Calculated properties

K2LiScBr6 (space group Fm-3m)
functional: r2SCAN+rVV10
highest NQR transition frequency for Br: 46.4 MHz

Ba2GeSe2S2 (space group P21/m)
functional: r2SCAN+rVV10
remark: has imaginary modes; without LO-TO splitting
highest Γ-point phonon frequency: 385 cm⁻¹

BaZn3In (space group I4mm)
functional: hybrid DFT (HSE06)
lowest Γ-point phonon frequency excluding acoustic modes (imaginary reported as negative): 41.82 cm⁻¹

HfZrTiNi3PdAs4 (space group Pm)
functional: DFT (r2SCAN)
worst-axis resistivity scaling figure of merit ρ_0 × λ: 155 ×10⁻¹⁶ Ω m²

HfTaNb2 (space group P4/mmm)
functional: DFT (r2SCAN)
incompressibility: 152 GPa

GdRu3B2 (space group P6/mmm), neutral point defect V_{Gd}, 36-atom cell, from the pure elements
functional: DFT (r2SCAN)
remark: doubtful: it includes the strain energy of another functional's geometry
defect formation enthalpy ΔH_f: 3.77 eV

Cs3UBr2Cl6 (space group C2/m)
functional: r2SCAN+U
electron density-of-states effective mass: 15 m_0
effective density of states at the conduction band edge at 300 K: 1.4e+21 cm^-3
energy distance to the next-lowest conduction band with the same spin orientation: 0.00 eV
exchange splitting between the conduction band minima of the two spin channels: 0.45 eV
m_h: 30 m_0
valence band DOS mass: 20 m_0

SrNiF6(11-20) slab (space group R-3m), 7.1 Å film
functional: hybrid DFT (HSE06)
average nearest-neighbor distance: 1.862 Å
slab thickness between the outermost nuclei: 6.111 Å
shortest interatomic contact: 1.743 Å

Mg2MnWO6(11-20) slab (space group R3)
functional: r2SCAN+U
adsorption energy of atomic hydrogen on a surface anion: -0.92 eV

BaCu2O4 (space group I41/a)
functional: hybrid DFT (HSE06)
remark: doubtful
hole effective mass (harmonic mean over directions): 2.071 m_0

titanium carbide (TiC) (space group P63/mmc), at 6 GPa
functional: MEAM (force field)
average volume per atom: 10.8 Å³ per atom
observed: TiC (Fm-3m) at ambient pressure: volume = 10.13 Å³/atom (diffraction)

LiMg2Nb3B12 (space group P6/mmm)
functional: DFT (r2SCAN)
incompressibility: 192 GPa